Calculated properties

When ZnSO4·7H2O (space group P212121) is calculated with revPBE, the modulus of elasticity in shear (isotropic) is 9.11 GPa, the isotropic Young's modulus is 23.0 GPa, the orientation-averaged Poisson's ratio is 0.263, the c<sub>11</sub> is 30.7 GPa, the c<sub>12</sub> is 13.6 GPa and the c<sub>13</sub> is 10.0 GPa.

When lutetium (space group P6<sub>3</sub>/mmc, no. 194) is calculated with optB86b-vdW, the modulus of elasticity in shear (isotropic) is 34.6 GPa, the isotropic Young's modulus is 84.4 GPa, the orientation-averaged Poisson's ratio is 0.220, the c<sub>11</sub> is 97.7 GPa, the c<sub>12</sub> is 29.4 GPa and the c<sub>13</sub> is 24.0 GPa. Experiment gives Lu (P63/mmc) a shear modulus of 27.2 GPa (hcp), a Young's modulus of 68.4 GPa (hcp), a Poisson's ratio of 0.261 (hcp, 300 K), a C11 of 86.2 GPa (single crystal), a C12 of 32 GPa (hcp, single crystal, 300 K) and a C13 of 28 GPa (single crystal).

We ran HSEsol on europium iron garnet (space group Ia-3d, no. 230) and found that its modulus of elasticity in shear (isotropic) is 79.9 GPa, its isotropic Young's modulus is 207 GPa, its orientation-averaged Poisson's ratio is 0.298, its c<sub>11</sub> is 284 GPa, its c<sub>12</sub> is 115 GPa and its c<sub>13</sub> is 115 GPa. In the lab, it shows a shear modulus of 74.5 GPa (garnet, 298 K, Hill average of single-crystal stiffnesses), a Young's modulus of 192.6 GPa (garnet, 298 K, Hill average of single-crystal stiffnesses), a Poisson's ratio of 0.293 (garnet, 298 K, Hill average of single-crystal stiffnesses), a C11 of 251 GPa (garnet) and a C12 of 107 GPa (ultrasonic velocities).

When chalcopyrite copper indium telluride is calculated with revPBE, the modulus of elasticity in shear (isotropic) is 18.8 GPa, the isotropic Young's modulus is 48.5 GPa, the orientation-averaged Poisson's ratio is 0.289, the c<sub>11</sub> is 54.2 GPa, the c<sub>12</sub> is 30.8 GPa and the c<sub>13</sub> is 30.1 GPa. Experiment gives CuInTe2 (I-42d) a Young's modulus of 64 GPa (chalcopyrite, ultrasound) and a Poisson's ratio of 0.313.

We ran optB88-vdW on uvarovite garnet Ca<sub>3</sub>Cr<sub>2</sub>Si<sub>3</sub>O<sub>12</sub> and found that its modulus of elasticity in shear (isotropic) is 89.0 GPa, its isotropic Young's modulus is 224 GPa, its orientation-averaged Poisson's ratio is 0.257, its c<sub>11</sub> is 292 GPa, its c<sub>12</sub> is 83.8 GPa and its c<sub>13</sub> is 83.8 GPa. Measurements on Ca3Cr2Si3O12 (Ia-3d) find a shear modulus of 92 GPa (uvarovite, garnet, single crystal, 298 K), a C11 of 304 GPa (uvarovite, garnet, single crystal, 298 K) and a C12 of 91 GPa (uvarovite, garnet, single crystal, 298 K).

When indium antimonide is calculated with optB88-vdW, the modulus of elasticity in shear (isotropic) is 18.9 GPa, the isotropic Young's modulus is 48.5 GPa, the orientation-averaged Poisson's ratio is 0.286, the c<sub>11</sub> is 54.4 GPa, the c<sub>12</sub> is 29.6 GPa and the c<sub>13</sub> is 29.6 GPa. In experiments on it, the shear modulus is 23 GPa (isotropic average), the Young's modulus is 61.9 GPa (zincblende, isotropic polycrystal average), the Poisson's ratio is 0.298 (isotropic average of measured elastic constants), the C11 is 67.2 GPa (zincblende, 298 K) and the C12 is 36.65 GPa (zincblende, single crystal, 298 K).

We ran SCAN on bcc barium and found that its modulus of elasticity in shear (isotropic) is 5.69 GPa, its isotropic Young's modulus is 13.9 GPa, its orientation-averaged Poisson's ratio is 0.221, its c<sub>11</sub> is 12.0 GPa, its c<sub>12</sub> is 6.4 GPa and its c<sub>13</sub> is 6.4 GPa. Experimentally, Ba (Im-3m) has a shear modulus of 5 GPa, a Young's modulus of 13 GPa (bcc), a Poisson's ratio of 0.276 (bcc (A2)), a C11 of 12.6 GPa (single crystal) and a C12 of 8 GPa (single crystal).

When P12 Pr1 Ru4 (space group Im3̄) is calculated with revPBE+D3, the modulus of elasticity in shear (isotropic) is 109 GPa, the isotropic Young's modulus is 273 GPa, the orientation-averaged Poisson's ratio is 0.256, the c<sub>11</sub> is 331 GPa, the c<sub>12</sub> is 114 GPa and the c<sub>13</sub> is 114 GPa.

We ran B3LYP on BeAlSiO4(OH) (space group P21/c) and found that its modulus of elasticity in shear (isotropic) is 98.5 GPa, its isotropic Young's modulus is 244 GPa, its orientation-averaged Poisson's ratio is 0.236, its c<sub>11</sub> is 283 GPa, its c<sub>12</sub> is 81.9 GPa and its c<sub>13</sub> is 101 GPa.